Calculated properties

Nb$_2$AsS$_{10}$ (space group P2$_1$2$_1$2) / r²SCAN+rVV10 / cell volume per atom 25.5 Å³ per atom
YAl$_3$O$_6$ (space group C2/c) / r²SCAN / cell volume per atom 10.7 Å³ per atom
Co$_3$NiSi$_8$ (space group Pm$\bar{3}$m), +3% biaxial strain parallel to (110) / optB88-vdW / cell volume per atom 13.4 Å³ per atom
Ti$_4$Ni$_4$In$_2$BiSb (space group I$\bar{4}$), -1% biaxial strain parallel to (001) / r²SCAN+SOC / cell volume per atom 17.2 Å³ per atom
D022 TaAl$_3$ / BEEF-vdW / cell volume per atom 15.9 Å³ per atom [experimental value: volume = 15.75 Å³/atom (293 K, diffraction)]
K2PtH2F8 (space group P21/c) / r²SCAN / cell volume per atom 14.1 Å³ per atom
WVS2Se2 (space group No. 156) / r²SCAN+rVV10 / cell volume per atom 18.8 Å³ per atom
Pt2GaSn (space group Fdd2) / SOGGA / cell volume per atom 17.9 Å³ per atom
ordered Sn$_{0.125}$Ge$_{0.75}$Si$_{0.125}$ (space group I$\bar{4}$), +3% biaxial strain parallel to (001) / r²SCAN / cell volume per atom 24.7 Å³ per atom
ordered Ga$_{0.625}$Al$_{0.375}$P (space group Amm2), -2% [001] uniaxial strain / SOGGA / cell volume per atom 19.9 Å³ per atom
Zr$_2$SnC MAX phase (space group P6$_3$/mmc) / r²SCAN / cell volume per atom 18.1 Å³ per atom
NbV$_2$N (space group C2/m) / GGA-PBEsol / cell volume per atom 12.2 Å³ per atom
Gd2MgIrO6 (space group P21/c) / r²SCAN / cell volume per atom 11.7 Å³ per atom
AuCuAl$_2$Te$_4$ (space group I$\bar{4}$2m) / GGA-PBEsol / cell volume per atom 28.1 Å³ per atom
MnFe6Co2 (space group C2/m) / r²SCAN / cell volume per atom 11.8 Å³ per atom
CrOBr (space group Pmmn) / r²SCAN+U+rVV10 / cell volume per atom 17.4 Å³ per atom [experimental value: volume = 17.40 Å³/atom (diffraction)]
BaFeSO6 (space group P312) / mBEEF / cell volume per atom 12.6 Å³ per atom
Mg$_3$Rh$_3$In (space group R$\bar{3}$m) / r²SCAN / cell volume per atom 17.1 Å³ per atom
Al$_2$SiTe (space group C2/m) / r²SCAN / cell volume per atom 26.7 Å³ per atom
Co$_4$Ni (space group Immm), -0.8% biaxial strain parallel to (100) / r²SCAN / cell volume per atom 10.6 Å³ per atom
Ti2TaMoGeSi (space group Pm), 2 + 2 superlattice / r²SCAN / cell volume per atom 15.5 Å³ per atom
BaHfSe$_3$ (space group Cmcm) / MACE-MPA-0 (machine-learned potential) / cell volume per atom 30.1 Å³ per atom
Fe3N2 (space group I4/mmm), -0.75% uniaxial strain along [100] / BEEF-vdW (remark: not the ground state) / cell volume per atom 9.6 Å³ per atom
K2NiRh3F12 (space group R-3m) / r²SCAN+U / cell volume per atom 15.7 Å³ per atom
C15 Laves phase TaV$_2$ / HSE / cell volume per atom 14.8 Å³ per atom [experimental value: volume = 15.29 Å³/atom (diffraction)]
MgNbPt$_2$ (space group P4/mmm) / LDA / cell volume per atom 15.2 Å³ per atom
LaTiTaGe$_2$ (space group I$\bar{4}$m2) / r²SCAN / cell volume per atom 20.7 Å³ per atom
In$_3$GaAl$_3$P$_7$ (space group R3m) / PET-OMAD-S+D3(BJ) (machine-learned potential) / cell volume per atom 21.9 Å³ per atom
ZnH$_2$Se$_2$O$_8$ (space group P2$_1$/c) / r²SCAN / cell volume per atom 12.2 Å³ per atom [experimental value: volume = 12.20 Å³/atom (diffraction)]
Sn3Ge5Se8 (space group Cm), Cm order with 75% unlike pairs / rev-vdW-DF2 / cell volume per atom 25.0 Å³ per atom
Ag$_2$SbGaO$_4$ (space group P$\bar{3}$m1) / MACE-MPA-0 (machine-learned potential) / cell volume per atom 14.8 Å³ per atom
ordered Hf$_{0.25}$Ti$_{0.75}$In (space group Pmma) / r²SCAN / cell volume per atom 19.9 Å³ per atom